Computed values

crystal & symmetry & system & method & remark & result & experiment \\
\hline
Al$_{2}$Cu$_{2}$OS$_{3}$ & No. 6 & - & PBEsol & doubtful & ε$_{∞}$ (isotropic average) 7.874; orientationally averaged refractive index in the long-wavelength limit 2.806 & - \\
U₂N₂Te & I4/mmm & - & HSE06 & - & net magnetization 0.80 μB/atom & - \\
FO$_{3}$Ru$_{2}$ & No. 38 & - & SCAN & - & density ρ 6.84 g/cc; DOS at the Fermi level 0.33 per eV per atom & - \\
CsCoNpS3 & Cmcm & - & r²SCAN+rVV10 & - & hole effective mass along c 1.0 mₑ; hole effective mass along [100] 4.2 mₑ & - \\
AuGa$_{2}$LaNi & No. 129 & - & r2SCAN & - & DOS at E$_{F}$ with SOC 0.61 per eV per atom & - \\
AlInSe$_{2}$ & No. 140 & - & optB86b-vdW & - & density ρ 4.89 g/cc; decomposition energy (negative if stable) 18 meV per atom & - \\
a-Hf-Al-O-N (cation ratio Hf:Al = 54:46, N/(N+O) = 0.44) & - & - & r²SCAN+rVV10 & a learned potential made the glass & isochoric specific heat capacity from harmonic phonons at 500 K 0.404 J/(g K); isochoric specific heat capacity from harmonic phonons at 600 K 0.421 J/(g K) & - \\
TlSe-type GaInSe$_{2}$ & No. 140 & uniaxially strained by +2.4% along [110] & LDA & - & volume 24.1 Å^3/atom & - \\
TlFeTc2O8 & P-1 & - & r²SCAN+U & - & net magnetization 0.25 μB/atom & - \\
Hg(NO3)(OH) & P21/c & Ag on Hg's site, in equilibrium with the phases into which the crystal would decompose & r²SCAN+rVV10 with HSE06 band edges & - & ΔE$_{f}$(q = +1) with the Fermi energy at the VBM -0.38 eV; ΔE$_{f}$(q = 0) with the Fermi energy at the VBM 0.52 eV; ΔE$_{f}$(q = -1) with the Fermi energy at the VBM 2.68 eV & - \\
CaGaIn$_{2}$ & No. 123 & - & r2SCAN & - & ε$_{2}$^inter(0.5 eV) 58; ε$_{2}$^inter(0.75 eV) 55; ε$_{2}$^inter(1 eV) 54; ε$_{2}$^inter(1.25 eV) 44; ε$_{2}$^inter(1.5 eV) 31; ε$_{2}$^inter(2 eV) 15 & - \\
MnN2Se2 & C2/m & spins up-up-down & LDA & - & density of states within about 0.4 eV of the Fermi energy 0.342 states/eV per atom; spin polarization near the Fermi level -16.57 %; largest local magnetic moment (spin contribution) 2.615 Bohr magnetons & - \\
ErFe₂B₂ & I4/mmm & - & r2SCAN & 4f moments left out & net magnetization 0.64 μB/atom & - \\
CoN$_{3}$Sr & No. 12 & - & r2SCAN & - & net magnetization 0.00 μB/atom & - \\
Ag$_{8}$Mg & No. 139 & - & r2SCAN & - & B$_{0}$ 97 GPa & - \\
indium orthoarsenate & No. 62 & treated as non-magnetic & r²SCAN+rVV10 & - & formation energy -1.64 eV per atom & InAsO4 (phase not stated): formation enthalpy -233.8 kcal/mol (298 K) \\
Ba$_{3}$NPt & No. 221 & - & PET-OMAD-S (machine-learned potential) & - & minimum optical phonon frequency ω$_{min}$ at the Γ point (imaginary modes negative) -165.1 cm-1 & - \\
ferric tellurite & No. 62 & - & r²SCAN+U & - & elastic constant C$_{44}$ 22.1 GPa; elastic constant C$_{55}$ 22.7 GPa; elastic constant C$_{66}$ 44.6 GPa & - \\
film of SiO$_{2}$(100) [P4$_{1}$2$_{1}$2] on cubic C(110), fit 3 & - & - & r²SCAN+rVV10 with HSE06 band edges & - & valence band offset of SiO$_{2}$ with respect to C -2.04 eV; conduction band offset of SiO$_{2}$ with respect to C 0.215 eV & - \\
CrRhTiZn & No. 216 & - & r2SCAN & - & density of states at the Fermi energy 0.056 per eV per atom & - \\
Bi$_{2}$FeGd$_{6}$ & No. 189 & - & r²SCAN+rVV10 & - & theoretical E$_{gap}$ 0.00 eV & - \\
CsAlSi & P4/nmm & - & r2SCAN & - & density ρ 3.56 g/cc; decomposition energy (negative if stable) -5 meV per atom; crystal binding energy relative to isolated atoms 3.10 eV per atom; DOS at the Fermi level 0.17 per eV per atom & - \\
BaF$_{4}$OTi & No. 57 & - & r2SCAN & - & volume 14.0 Å^3/atom & volume 14.02 Å³/atom (diffraction) \\
monoclinic aluminum orthoniobate & No. 12 & uniaxially strained by +0.8% along [010] & AM05 & - & electron effective mass 1.24 mₑ & - \\
AgCrP$_{2}$Se$_{6}$ & No. 5 & - & r²SCAN+rVV10 & - & shortest P–Se distance 2.20 Å; shortest Cr–Se distance 2.56 Å; shortest Ag–Se distance 2.83 Å & - \\
HgC$_{12}$N$_{6}$H$_{8}$Br$_{2}$ & No. 2 & - & r²SCAN+rVV10 & - & B$_{0}$ 14 GPa & - \\
C$_{26}$H$_{24}$N$_{6}$O$_{4}$ & No. 2 & - & r²SCAN+rVV10 & - & per-atom electron population of the occupied C(2p) states 2.7; DOS-weighted average of E − E$_{VBM}$ over occupied C 2p states -4.97 eV; per-atom electron population of the occupied H(1s) states 0.6; DOS-weighted average of E − E$_{VBM}$ over occupied H 1s states -6.35 eV; per-atom electron population of the occupied O(2p) states 4.7; DOS-weighted average of E − E$_{VBM}$ over occupied O 2p states -3.70 eV & - \\
AuBi$_{2}$La(111) surface & No. 129 & - & r²SCAN+rVV10 & - & E$_{surf}$ 0.80 J/m² & - \\
CdNa$_{2}$O$_{4}$Si & No. 82 & - & r²SCAN shifted to the HSE06 gap & - & real part of the refractive index at 589 nm with the electric field perpendicular to c 1.65; real part of the refractive index for E ∥ c at 589 nm 1.68 & - \\
CaIrSi & No. 129 & elements: metals & PBEsol & - & formation energy E$_{f}$ of the most favorable swap defect between two different elements 3.51 eV & - \\
silver orthogermanate & No. 2 & - & r2SCAN & - & hole effective mass at 6 degrees from the crystallographic c direction 1.6 mₑ; effective hole mass at 11 degrees from the direction perpendicular to the a–c plane 4.0 mₑ & - \\
Nb2Mo4Si5 & Ibam & - & r2SCAN & - & per-atom electron population of the occupied Nb(4d) states 4.3; centroid of the occupied Nb 4d PDOS (E$_{F}$ = 0) -2.76 eV; per-atom electron population of the occupied Mo(4d) states 5.5; centroid of the occupied Mo 4d PDOS (E$_{F}$ = 0) -3.06 eV; per-atom electron population of the occupied Si(3p) states 2.7; centroid of the occupied Si 3p PDOS (E$_{F}$ = 0) -4.26 eV & - \\